DFT (r2SCAN) predicts that FrRbHfF6 in #8 has a volume of 22.7 Å^3/atom.
r2SCAN+rVV10 predicts that Rb2Tl2Al3F13 in #10 has a volume of 15.7 Å^3/atom.
Experimentally, PbFBr (P4/nmm) has a volume of 22.10 Å³/atom (diffraction). DFT (PBE) gives matlockite-type PbFBr (remark: doubtful: it relaxed to a cell whose proportions differ from the given one's by over 8%) a volume of 24.5 Å^3/atom.
As measured, unstrained InP (F-43m) has a volume of 25.27 Å³/atom (diffraction). DFT (LDA) gives zinc blende indium monophosphide in #216 (-0.75% strain applied along the [001] axis) a volume of 24.6 Å^3/atom.